According to PET-OMat-S+D3(BJ) (machine-learned potential), Zn3Hg3Se4Te2 in Cm, No. 8 (P = 1 GPa) (remark: without LO-TO splitting) has a highest Γ-point phonon frequency of 215 cm^-1.

According to DFT-HSE06, SrTaO2N in Cc has an optical dielectric constant of 5.61, a refr. index of 2.37, an optical anisotropy Δn of 0.319, a normal-incidence reflectivity from ε∞ of 0.165 and an electronic part of the polarisability (αel) of 9.52 Å³ per formula unit.

According to HSE06 with spin–orbit coupling, n-type carriers in ordered MgTe0.8S0.2 in I-4m2, No. 119 has a maximum S²σ/τ at 600 K for abs(S) ≥ 100 μV/K of 4.7 ×10¹⁰ W/(m K² s) and a maximum S²σ/τ at 900 K for abs(S) ≥ 100 μV/K of 8.1 ×10¹⁰ W/(m K² s).

According to r2SCAN shifted to the HSE06 gap, ZnCdMg14O16 in Pmmm, No. 47 has a direct absorption onset at α = 1 μm⁻¹ of 5.70 eV, a computed absorption onset relative to the band gap of 1.60 eV, a direct absorption onset at α = 10 μm⁻¹ of 6.26 eV, a coefficient of direct absorption for 589 nm light of 0.00 per μm and a photovoltaic efficiency limit of a 0.5 μm film from direct optical transitions of 0.0 %.

At the r2SCAN with spin–orbit coupling level, MgZr2Co3 in P4/mmm shows a local orbital moment on Zr for spin quantisation along the a axis of -0.003 μB.

According to r2SCAN with HSE06 band edges, Sb on Ge's site in wurtzite-stannite Cu2HgGeS4 in Pmn21 (in the growth that favours it most) has a defect formation energy ΔHD,q (q = +1, EF = EV) of 0.55 eV, a defect formation energy ΔHD,q (q = 0, EF = EV) of 1.44 eV and a defect formation energy ΔHD,q (q = -1, EF = EV) of 2.63 eV.

According to B3LYP, Mg2BN2Cl in C2/c, No. 15 has a lowest Γ-point phonon frequency excluding acoustic modes (imaginary reported as negative) of 69.61 cm^-1.

At the DFT-r2SCAN level, Pt3LaSi2 in C2/m, No. 12 shows a C44 of 41.0 GPa, a C55 of 78.9 GPa, a C66 of 61.4 GPa, a C15 of -20.1 GPa, a C25 of 1.0 GPa and a C35 of -1.2 GPa.

At the DFT-PBEsol level, Fe5Pd6Ge in Immm shows a computed VBM–CBM gap of 0.00 eV.

According to DFT-r2SCAN, Cr4ZnCuSe8 in F-43m, No. 216 (at 600 kelvin) has a third-order anharmonic force in classically sampled thermal configurations as a percent of the harmonic force of 26, a 4ph percentage of the scattering rate of heat-carrying modes of 11 and a coherences' conductivity κC as a percentage of total lattice thermal conductivity of 5.

At the r2SCAN+rVV10 level, Y4TeS2 in R-3m, No. 166 shows an average QTAIM atomic volume of Y of 21.3 Å3, an average QTAIM atomic volume of Te of 37.4 Å3 and an average QTAIM atomic volume of S of 27.6 Å3.

According to DFT (LDA), NbAs in I41md, No. 109 (+1.12% [001]/[110] shear strain) has a computed VBM–CBM gap of 0.00 eV. Experiment gives unstrained NbAs (I41md) a band gap of 0 eV (a metal, no gap).